Ba3Sc2N4 (Pnna)
functional: r2SCAN
computed VBM–CBM gap: 2.0 eV

Cu5Au2Zn5 (C2/m)
functional: r2SCAN
ε_2^inter(0.5 eV): 73
ε_2^inter(0.75 eV): 29
ε_2^inter(1 eV): 15
ε_2^inter(1.25 eV): 12
ε_2^inter(1.5 eV): 6.8
ε_2^inter(2 eV): 4.3

CoNi3GeSi3 (Pm)
functional: PBEsol
volume: 12 Å³ per atom

BaGe2P2 (P4_2mc), V_Ge (q = 0) defect, Wyckoff 4e, x = 0.17, y = 0.5, z = 0.62, germanium-rich growth conditions
functional: r2SCAN
remark: ends as P on Ge's site beside a vacancy of P
change in net magnetisation: 0.0 μ_B

Tl4GeCl6 (Cc)
functional: r2SCAN+rVV10
E above hull: 55 meV atom⁻¹
E_coh: 3.05 eV per atom
calculated density: 5.60 g/cm^3
SOC-corrected formation energy: -1.043 eV per atom

alpha-lead(II) oxide (P4/nmm), vanadium replacing lead
functional: HSE06
0–0 transition energy for electron capture starting from charge state +2: 1.49 eV
Franck–Condon shift for electron capture at charge +2: 0.74 eV
average phonon energy ⟨ħω⟩ for electron trapping at a defect of charge +2: 75 meV
lower-bound estimate of the Huang–Rhys parameter S for electron trapping in charge state +2: 9.9
classical barrier for nonradiative electron capture in the +2 charge state: 0.19 eV
vertical emission energy for radiative electron capture by the +2 state: 0.75 eV

CsMoOBr3F2 (P-1)
functional: HSE06
computed lowest direct bandgap: 1.70 eV

Cd2V2O7 (cadmium pyrovanadate) (C2/m)
functional: r2SCAN shifted to the HSE06 gap
threshold energy for direct absorption of 1 per micrometer: 4.21 eV
computed absorption onset relative to the band gap: 0.25 eV
threshold energy for direct absorption of 10 per micrometer: 4.28 eV
α at 589 nm (direct transitions only): 0.00 per μm
ideal solar cell efficiency η (thickness L = 0.5 μm, direct absorption): 0.0 %

amorphous Si47Na28B25 oxide
functional: r2SCAN+rVV10
remark: a learned potential made the glass
constant-volume specific heat (harmonic approximation, 100 K): 0.345 J/g·K
constant-volume specific heat (harmonic approximation, 150 K): 0.506 J/g·K
constant-volume specific heat (harmonic approximation, 200 K): 0.635 J/g·K
constant-volume specific heat (harmonic approximation, 250 K): 0.741 J/g·K
constant-volume specific heat (harmonic approximation, 300 K): 0.829 J/g·K
constant-volume specific heat (harmonic approximation, 400 K): 0.966 J/g·K

SrCa2(PO4)2 (R-3)
functional: HSE06, of the electrons alone, at long wavelengths
refractive index anisotropy (Δn): 0.006
n: 1.698

Ca2CoRh2Ir2B4 (Fmmm)
functional: r2SCAN
optical reflectivity R at 450 nm: 45 %
optical reflectivity R at 550 nm: 51 %
optical reflectivity R at 633 nm: 53 %
optical reflectivity R at 650 nm: 53 %

Sr(NO3)2 (strontium nitrate) (Fdd2)
functional: r2SCAN
hole effective mass along [100]: 11 m_e
hole effective mass along b: 20 m_e
m_h* (∥ c): 34 m_e

Ba5V5O14 (P1)
functional: r2SCAN+U
computed VBM–CBM gap: 0.0 eV

cubic CeO2(111) deposited on cubic Cs2TeCl6(111)
functional: r2SCAN+rVV10 with HSE06 band edges
VBM of CeO2 relative to Cs2TeCl6: -0.339 eV
CBM of CeO2 relative to Cs2TeCl6: -0.0505 eV

CaAgGa (P-6m2)
functional: r2SCAN
visible light transmittance of a 10 nm film: 37 %
spectral width of the indefinite-permittivity range: 0.00 eV
mean interband ε″ (800–2500 nm): 16

Fm-3m Ca(111) on Pnnm Bi2O2S(021)
functional: r2SCAN+rVV10
remark: this method failed a lab check: work of separation
work of interfacial separation: 5.45 J/m²

Ca2CoAl4Ge2 (I4/mmm)
functional: r2SCAN
critical temperature T_c (Coulomb pseudopotential μ* = 0.10): 0.00 K
critical temperature T_c (Coulomb pseudopotential μ* = 0.16): 0.00 K

CoCrV4O12 (P1)
functional: r2SCAN+U
vib. free energy (50 K): 74 meV atom⁻¹
vib. free energy (100 K): 72 meV atom⁻¹
vib. free energy (200 K): 63 meV atom⁻¹
vib. free energy (298 K): 46 meV atom⁻¹
vib. free energy (600 K): -39 meV atom⁻¹
vib. free energy (1000 K): -205 meV atom⁻¹

Rh7Pt2 (P-31m)
functional: r2SCAN
heat of formation: 0.0 eV per atom

ScTi4ZnB4N (Pmmm)
functional: anisotropic Eliashberg theory in r2SCAN
anisotropic Migdal–Eliashberg critical temperature T_c calculated with r²SCAN: 0.0 K

La6Ir3Ga (P2_1/m)
functional: r2SCAN
heat of formation: -0.7 eV per atom

Si(001) with a HfSi overlayer, with Te segregated at the interface
functional: r2SCAN
interfacial energy: 1.71 J/m²

CuCSeO3F3 (R-3)
functional: r2SCAN+rVV10
magnetization M: 0.0 Bohr magnetons per atom

ferberite (iron tungstate)
functional: r2SCAN+D3
remark: D3 may have made this false
Fe spin moment: 3.37 μ_B
experiment: ordered moment = 4.75 μB (for Fe, at 30 K, by neutron diffraction, on a powder)